[DFT (r2SCAN)] Bi2CuO4 in P4/ncc: theoretical band gap = 1.32 eV; vs observed: band gap = 1.48 eV
[hybrid DFT (HSE06)] Sr2MnIrO6 in I4/m: theoretical band gap = 0.82 eV
[hybrid DFT (HSE06)] Ti2Fe3Sb2 in R3m: theoretical band gap = 0.00 eV
[hybrid DFT (HSE06)] Ba6P2O in P21/c: theoretical band gap = 0.00 eV
[BEEF-vdW] Fe3Pt in Pm-3n: theoretical band gap = 0.00 eV
[hybrid DFT (HSE06)] LaAg(CO3)2 in C2/c: theoretical band gap = 4.95 eV
[DFT (r2SCAN)] V2TcCo3Si2 in Pn-3m: theoretical band gap = 0.00 eV
[hybrid DFT (HSE06)] Fr2AmTe3O12 in R-3m: theoretical band gap = 3.21 eV
[hybrid DFT (HSE06)] K2Zn3SiP4 in Ibam: theoretical band gap = 1.60 eV
[TASK] N in C2/c, +2% uniaxial strain along [001]: theoretical band gap = 8.59 eV; vs observed: N2 (Pa-3): optical gap = 8.5 eV (film, 6 K, VUV absorption)
[PBE0] Cs2CuAuCl6 in I4/mmm: theoretical band gap = 2.04 eV
[r2SCAN+SOC] Ir2Rh2Cu in Cm, at p = 5 GPa: theoretical band gap = 0.00 eV
[hybrid DFT (HSE06)] CuZnO(AsO4) in Pnnm: theoretical band gap = 2.12 eV
[hybrid DFT (HSE06)] Pt7Sn3 in C2/m, (100)-oriented surface, 22.8 Å thin film: theoretical band gap = 0.00 eV
[hybrid DFT (HSE06)] Y3CNS in P3m1: theoretical band gap = 0.64 eV
[AM05] MnZnGe in I4/mmm: theoretical band gap = 0.00 eV